Calculated properties

I4mm Pb2ZrTiO6(100) [perovskite (110)] on F-43m TiPtGe(110), fit 2 was studied in r²SCAN+rVV10 with HSE06 band edges, where its valence band discontinuity ΔE_v (positive if higher in the film) equals -2.31 eV. Within r²SCAN+rVV10 shifted to the HSE06 gap, CsCuBr3 in C222_1, orthorhombic is found to have a theoretical absorption onset energy minus bandgap of 0.03 eV, an optical absorption edge at 10 μm⁻¹ (direct transitions only) of 1.93 eV, a linear absorption coefficient (direct transitions, 589 nm) of 38 per μm and a maximum theoretical PV efficiency for a 0.5-micrometer-thick absorber (direct absorption only) of 26.1 %. Within DFT (r2SCAN), Mg3Ir2P2 in Cmcm is found to have an Im ε_inter at ħω = 0.5 eV of 51, an Im ε_inter at ħω = 0.75 eV of 33, an Im ε_inter at ħω = 1 eV of 26, an Im ε_inter at ħω = 1.25 eV of 25, an Im ε_inter at ħω = 1.5 eV of 20 and an Im ε_inter at ħω = 2 eV of 12. Within r²SCAN with HSE06 band edges, a-ZrO2 covered by HfZr (remark: a learned potential made the glass; doubtful) is found to have a Φ_Bp of 4.19 eV. Within HSE06 with spin–orbit coupling, Y2MgTe4 in C2/m, monoclinic is found to have an intrinsic thermopower along the most conductive direction at 600 K of -451 uV/K, an intrinsic thermopower along the most conductive direction at 900 K of -325 uV/K, a S (undoped, second-best conducting axis, 900 K) of -10 uV/K, a zero-doping Seebeck coefficient at 600 K in the third most conductive principal direction of 733 uV/K and a zero-doping Seebeck coefficient at 900 K in the third most conductive principal direction of 594 uV/K. NaYP2O7 in P2_1, monoclinic (at a temperature of 300 K) was studied in DFT (r2SCAN), where its median group velocity v_g of the heat carriers equals 2.2 km s⁻¹. A (001) film of NbIr (t ≈ 10 Å, outermost Nb atoms replaced with Ta) was studied in rMS-RPBEl, where its DOS within ~0.2 eV of E_F equals 0.747 states/eV per atom. Within r²SCAN with spin–orbit coupling, SrCaMnTe3 in Cmcm is found to have a MAE per unit volume of 0.17 MJ/m³ and an E_MCA of 0.21 meV per magnetic atom. Ba2NiReO6 in Fm-3m, cubic was studied in hybrid DFT (HSE06), where its theoretical direct band gap equals 1.34 eV. Within r²SCAN+rVV10, α-CdIn2Se4 is found to have an electric field gradient V_zz at Cd of 0.40 ×10²¹ V/m², a Cd quadrupolar asymmetry parameter η_Q of 0.00, an electric field gradient V_zz at In of 2.27 ×10²¹ V/m², an In quadrupolar asymmetry parameter η_Q of 0.51, a magnitude of the In quadrupole coupling constant of 42.3 MHz and a max. NQR freq. (In) of 6.91 MHz. Co3Pt12Cu in P4/mmm, tetragonal was studied in DFT (r2SCAN), where its net magnetization equals 0.6 Bohr magnetons per atom. Within r²SCAN+U, Sr3PbCu8O8 in P-1 is found to have an enthalpy of formation of -1.4 eV atom⁻¹. Within DFT (r2SCAN), the Sc2Si9B36C (110) surface in Cm, monoclinic (terminated by B over Sc, from the bulk band edges) is found to have an E_vac − E_VBM of 4.9 eV. Sc4Ru3Ir in I4/mmm, tetragonal was studied in DFT (r2SCAN), where its electronic density of states at the Fermi level N(E_F) equals 0.57 per eV per atom. The (100) surface of Ru2Ni3Al5 in Cmmm (6.1 Å film) was studied in DFT-PBEsol, where its surface formation energy equals 2.2 J/m2. Within r²SCAN+rVV10 with HSE06 band edges, a F-for-S substitution (FS) in Mg2Ga2SeS4 in P-3m1, trigonal (2d site at (1/3, 2/3, 0.81), at the chemical potential limit minimizing the defect formation energy) is found to have a defect formation energy with E_F halfway between the VBM and CBM of 1.28 eV. Within DFT (r2SCAN), NbNiB3 in Cmcm, orthorhombic is found to have an on-site magnetic moment m_Ni of 0.14 Bohr magnetons. IrP3O9 in Cc, monoclinic was studied in DFT (r2SCAN), where its theoretical SOC-corrected minimum direct gap equals 2.62 eV. Sr2Au6ZnSi in R-3m, rhombohedral was studied in DFT (r2SCAN), where its electric field gradient V_zz at Sr equals -0.80 ×10²¹ V/m², its Sr quadrupolar asymmetry parameter η_Q equals 0.17, its magnitude of the Sr quadrupole coupling constant equals 5.86 MHz, its max. NQR freq. (Sr) equals 0.975 MHz, its electric field gradient V_zz at Zn equals -5.89 ×10²¹ V/m² and its Zn quadrupolar asymmetry parameter η_Q equals 0.01. Ba2H3I in P-3m1, trigonal was studied in DFT (r2SCAN), where its 298 K rms displacement ⟨u_c²⟩^(1/2) of barium atoms equals 0.113 angstrom, its rms vibrational amplitude of barium in a direction perpendicular to c at 298 K equals 0.113 angstrom, its 298 K rms displacement ⟨u_c²⟩^(1/2) of hydrogen atoms equals 0.198 angstrom, its rms vibrational amplitude of hydrogen in a direction perpendicular to c at 298 K equals 0.183 angstrom, its 298 K rms displacement ⟨u_c²⟩^(1/2) of iodine atoms equals 0.120 angstrom and its rms vibrational amplitude of iodine in a direction perpendicular to c at 298 K equals 0.138 angstrom. Within DFT-PBEsol, CaMnSn in P4/nmm, tetragonal (lattice fixed to that of CaRhSn) is found to have a lowest zone-center optical phonon frequency (negative if imaginary) of 65.12 cm⁻¹. Within hybrid DFT (HSE06), WMnFeAl in F-43m, cubic ((001) in-plane biaxial strain of +2%) (remark: without LO-TO splitting) is found to have a highest Γ-point phonon frequency of 364 cm⁻¹. Within PBEsol+DMFT at 600 K with J = 0.57 eV and a fixed double counting, paramagnetic, Ta3Mn3C in P4/mmm (j: 0.57, double counting: fixed, bands: pbesol, kelvin: 600) is found to have an E_g (DMFT, paramagnetic) of 0.0 eV, a m*/m_DFT from DMFT of 2.46, a Sommerfeld constant per formula unit calculated within DMFT of 70.5 mJ/(mol K²), a maximum persistent local magnetic moment along one axis in the paramagnetic state (DMFT) of 1.75 Bohr magnetons and a maximum DMFT instantaneous local moment √⟨m_z²⟩ of 2.59 Bohr magnetons. Within DFT (r2SCAN), ScPtSn in P-62c, hexagonal is found to have a volume per atom of 19 Å³ per atom. In the lab, it shows a volume of 19.13 Å³/atom (diffraction).